Computed values

AM05 run on Fe5Sn (#123) finished: net magnetic moment μ = 2.02 Bohr magnetons per atom
r2SCAN run on Hf2Ge (#140) finished: calculated band gap with SOC = 0.00 eV [measured: band gap 0 eV (metallic, no gap)]
r2SCAN+U run on KNiCl3 (#185) finished: B_0 = 21 GPa
r2SCAN with HSE06 band edges run on bixbyite In2O3 (#206), interstitial Cl atom (Cl_i), optimal growth conditions for forming the defect (remark: further charges may be stable) finished: E_form at the VBM (q = +3) = 2.36 eV, E_form at the VBM (q = +2) = 2.90 eV, E_form at the VBM (q = +1) = 3.32 eV, E_form at the VBM (q = 0) = 5.04 eV, E_form at the VBM (q = -1) = 6.85 eV
r2SCAN run on CuMg14AlO16 (P4/mmm) finished: EFG tensor eigenvalue V_zz for Cu = -4.87 ×10²¹ V/m², (V_xx − V_yy)/V_zz at the Cu site = 0.00, magnitude of e²qQ/h at the Cu site = 25.9 MHz, highest nuclear quadrupole resonance frequency of copper = 12.9 MHz, EFG tensor eigenvalue V_zz for Al = 3.04 ×10²¹ V/m², (V_xx − V_yy)/V_zz at the Al site = 0.00
r2SCAN run on Ba6In5N (R-3c) finished: shear modulus = 14.3 GPa, elastic modulus (E) = 36.6 GPa, transverse contraction ratio = 0.28, volumetric mass density = 5.35 g/cc, bulk modulus B = 28.0 GPa, elastic anisotropy index Aᵁ = 0.45
r2SCAN run on CaCu5-type YCu5 finished: B_0 = 124 GPa
r2SCAN run on MnFeAl4 (#123) finished: volumetric mass density = 4.54 g/cc, E_compound − E_competing phases = 35 meV atom⁻¹, cohesive energy per atom = 3.93 eV/atom, N(E_F) = 0.21 per eV per atom
r2SCAN+U run on Tl2AcPu3O12 (#12) finished: Bader partial charge averaged over Tl sites = 0.85 e, Bader partial charge averaged over Ac sites = 2.36 e, Bader partial charge averaged over Pu sites = 2.73 e, Bader partial charge averaged over O sites = -1.02 e
r2SCAN with HSE06 band edges run on SrZnO2 (#62), Cl replacing O (Cl_O), 4c position, (x, y, z) = (0.26, 0.25, 0.46), growth chemical potentials minimizing the defect's E_form finished: E_form at the VBM (q = 0) = 2.70 eV, E_form at the VBM (q = -1) = 7.14 eV
r2SCAN run on ScIr2 on top of β-Ga2O3(001) finished: interfacial energy per unit area (γ_int) = -0.94 J/m2
HSE06 run on GeSeS (I212121) finished: calculated minimum vertical gap between the valence and conduction bands = 3.01 eV, calculated band gap with SOC = 2.86 eV
r2SCAN run on CsPb (#142), at a temperature of 300 K finished: cubic anharmonicity of the forces at classical thermal amplitudes as a percentage of the harmonic term = 27, 100 × τ_4ph⁻¹/τ_total⁻¹ for heat-carrying modes = 9, tunnelling contribution as a percentage of thermal conductivity = 35
r2SCAN run on Tc3C2 (P63/mmc) finished: B_0 = 372 GPa
r2SCAN run on Ho7Au2Te2 (#12) finished: net spin magnetic moment with spin-orbit coupling, excluding 4f moments = 1.04 μB per formula unit
r2SCAN run on L12 MnNi3 finished: real part of the dielectric constant at a wavelength of 633 nm = 14, dielectric loss factor ε″ at 633 nm wavelength = 25